MgCd2HgS4 (space group I-42m, no. 121) (-0.8% uniaxial strain along [100]) was studied in HSE06, where its theoretical band gap equals 2.23 eV.
Within PBEsol+DMFT, RuRh (space group Pmma, no. 51) is found to have a theoretical band gap of 0.00 eV.
Within HSE06+D3, 1T-SnSe2 (space group P-3m1) (+4.5% shear strain between [11-20] and [1-100]) is found to have a theoretical band gap of 1.17 eV. As measured, unstrained SnSe2 (1T layered hexagonal (trigonal), P-3m1) has a band gap of 1.0 eV (optical absorption).
Within HSE06, CuAsTe (space group C2/m, no. 12) is found to have a theoretical band gap of 0.00 eV.
K3UO4 (space group P2/c) was studied in HSE06, where its theoretical band gap equals 3.71 eV.
Within HSE06, Li2PdCl5 (space group Cmcm, no. 63) is found to have a theoretical band gap of 0.00 eV.
Within DD-RSH-CAM, ThO2 (space group Fm-3m) (at 6 GPa) is found to have a theoretical band gap of 7.24 eV. As measured, ThO2 (Fm-3m) at ambient pressure has a band gap of 5.75 eV.
Within HSE06, C10H8Cl4O6Pb (space group C2/c, no. 15) is found to have a theoretical band gap of 4.68 eV.
Within HSE06, NH4CN7 (space group P21) is found to have a theoretical band gap of 4.75 eV.
Ba2ScO3 (space group Immm, no. 71) was studied in r2SCAN, where its theoretical band gap equals 0.00 eV.
Within r2SCAN, γ′-Fe3PdN is found to have a theoretical band gap of 0.00 eV.
Within GW (G0W0 from r2SCAN), silica (SiO2) (space group I-42d, no. 122) is found to have a theoretical band gap of 9.80 eV. Measurements on SiO2 (phase not stated) find a band gap of 9.0 eV (indirect).
Within HSE06, C10H18O2 (space group P21, no. 4) is found to have a theoretical band gap of 5.43 eV.
Within r2SCAN, Ti3NbC2P2 (space group P3m1, no. 156) is found to have a theoretical band gap of 0.00 eV.
Within HISS, Mn4Pt2CuAg (space group C222, no. 21) (+3% biaxial strain in the (001) plane) is found to have a theoretical band gap of 0.00 eV.
Within DD-RSH-CAM with spin-orbit coupling, Ba3Sr4O7 (space group Immm, no. 71) is found to have a theoretical band gap of 5.22 eV.